Calculated properties

According to linear response in PBEsol, ZrBeB (P63/mmc) has an electron-phonon coupling strength of 0.40.

At the linear response in PBEsol level, GaTa7 (Im-3m) shows an electron-phonon coupling strength of 0.83.

At the linear response in PBEsol level, Rh3Ca2P (R-3m) shows an electron-phonon coupling strength of 0.53.

At the linear response in PBEsol level, antiperovskite La3InN (Pm-3m) shows an electron-phonon coupling strength of 0.37.

According to linear response in PBEsol, Pd3Cd (I4/mmm) has an electron-phonon coupling strength of 0.36.

According to linear response in PBEsol, SrMg2Pt (Cmcm) has an electron-phonon coupling strength of 0.31.

According to linear response in PBEsol, AgPt7 (Fm-3m) has an electron-phonon coupling strength of 0.40.

According to linear response in PBEsol, LiZrSiAs (P4/nmm) has an electron-phonon coupling strength of 0.19.

According to linear response in r²SCAN, thiospinel Rh2CuS4 has an electron-phonon coupling strength of 0.63.

According to linear response in PBEsol, Sn2Y (Cmmm) has an electron-phonon coupling strength of 0.42.

At the linear response in PBEsol level, Nb3Zr (P4/nmm) shows an electron-phonon coupling strength of 1.71. Experiment gives Nb3Zr (alloy, Im-3m) an electron–phonon coupling constant of 1.3 (proximity electron tunnelling spectroscopy).

According to linear response in PBEsol, ThAu2 (P6/mmm) has an electron-phonon coupling strength of 0.34.

According to linear response in r²SCAN, InMg2Sc3 (P-3m1) has an electron-phonon coupling strength of 0.21.

At the linear response in PBEsol level, NaCl-type LuS shows an electron-phonon coupling strength of 0.69.

At the linear response in PBEsol level, HfTaMo (I4mm) shows an electron-phonon coupling strength of 0.92.

At the linear response in PBEsol level, Os2BaP2 (I4/mmm) shows an electron-phonon coupling strength of 0.28.

At the linear response in PBEsol level, PdTeSe (P3m1) shows an electron-phonon coupling strength of 0.49.

According to linear response in PBEsol, Sc3AlB (Pm-3m) has an electron-phonon coupling strength of 0.75.

At the linear response in PBEsol level, CuSrSi3 (I4mm) shows an electron-phonon coupling strength of 0.33.

According to linear response in PBEsol, SnTh (Fm-3m) has an electron-phonon coupling strength of 0.10.

According to linear response in PBEsol, TiP (P63/mmc) has an electron-phonon coupling strength of 0.16.

According to linear response in PBEsol, Tc3TaC (Pm-3m) has an electron-phonon coupling strength of 0.55.

According to linear response in PBEsol, AuBaGe (P-6m2) has an electron-phonon coupling strength of 1.12.

According to linear response in PBEsol, Zn2Ba (P6/mmm) has an electron-phonon coupling strength of 0.63.